{"compound": "Cd4BeS5", "space_group": "I-4m2, no. 119", "method": "PBEsol+U", "volume [Å³ per atom]": 22.4}
{"compound": "GaHf4C2Sb", "space_group": "P-6m2, no. 187", "method": "r²SCAN", "volume [Å³ per atom]": 16.7}
{"compound": "AlZn8Cu2", "space_group": "C2/m, no. 12", "method": "r²SCAN", "volume [Å³ per atom]": 13.7}
{"compound": "CsGeAs", "space_group": "P3m1, no. 156", "method": "GGA-PBEsol", "volume [Å³ per atom]": 30.1}
{"compound": "Bi1.792Sb0.208S3", "space_group": "Pnma", "system": "random alloy", "method": "r2SCAN+rVV10", "volume [Å³ per atom]": 25.1}
{"compound": "Ta2NbPt3", "space_group": "Pmma", "method": "r²SCAN", "volume [Å³ per atom]": 16.2}
{"compound": "SrBeI4", "space_group": "Pnma", "method": "r²SCAN", "volume [Å³ per atom]": 41.5}
{"compound": "TiMo4Mn3", "space_group": "R-3m", "method": "r²SCAN", "volume [Å³ per atom]": 14.5}
{"compound": "TiSc2O5", "space_group": "Cmc2_1, no. 36", "method": "rigid-ion Morse (force field)", "volume [Å³ per atom]": 12.5}
{"compound": "hcp copper", "measured": "Cu (Fm-3m): volume 11.58 Å³/atom (diffraction)", "method": "PET-OMAD-S (machine-learned potential)", "volume [Å³ per atom]": 11.3}
{"compound": "Ta3YO9", "space_group": "P2_1/m, no. 11", "method": "r²SCAN", "volume [Å³ per atom]": 12.4}
{"compound": "Co9WNb2", "space_group": "P4/mmm, no. 123", "method": "r²SCAN", "volume [Å³ per atom]": 11.7}
{"compound": "AlCuNb", "space_group": "Imma, no. 74", "method": "MACE-MPA-0 (machine-learned potential)", "volume [Å³ per atom]": 14.7}
{"compound": "AgMn3C4O12", "space_group": "R32, no. 155", "method": "r2SCAN+U", "volume [Å³ per atom]": 10.8}
{"compound": "Cu2Ag2Li", "space_group": "Cmcm, no. 63", "method": "GGA-PBEsol", "volume [Å³ per atom]": 13.9}
{"compound": "TiLiKSe3", "space_group": "C2/c, no. 15", "method": "r2SCAN+rVV10", "volume [Å³ per atom]": 24.9}
{"compound": "Hf12Te3S", "space_group": "P1, no. 1", "system": "(001) biaxial strain, ε = +2.4%", "method": "r²SCAN", "volume [Å³ per atom]": 21.9}
{"compound": "Fe2AgTlI8", "space_group": "C2/m, no. 12", "method": "r2SCAN+U+rVV10", "volume [Å³ per atom]": 39.6}
{"compound": "Bi2NiMn6", "space_group": "P-62m, no. 189", "system": "(10-10) biaxial strain, ε = -3%", "method": "HSE", "volume [Å³ per atom]": 19.5}
{"compound": "Al2Ni5Cu", "space_group": "I4/mmm, no. 139", "method": "LDA", "volume [Å³ per atom]": 10.7}
{"compound": "Na2Ti2Sb2O", "space_group": "I4/mmm", "measured": "volume 20.40 Å³/atom (diffraction)", "method": "GGA-PBE", "volume [Å³ per atom]": 20.7}
{"compound": "CuTl2LiSe4", "space_group": "I-4, no. 82", "method": "r2SCAN+rVV10", "volume [Å³ per atom]": 26.0}
{"compound": "Ti4Mg2CN", "space_group": "P-3m1, no. 164", "system": "-2% uniaxial strain parallel to [0001]", "method": "rMS-RPBEl", "volume [Å³ per atom]": 15.1}
{"compound": "Al3NPAs", "space_group": "Imm2, no. 44", "system": "(001) biaxial strain, ε = -2%", "method": "PET-OMat-S (machine-learned potential)", "volume [Å³ per atom]": 17.2}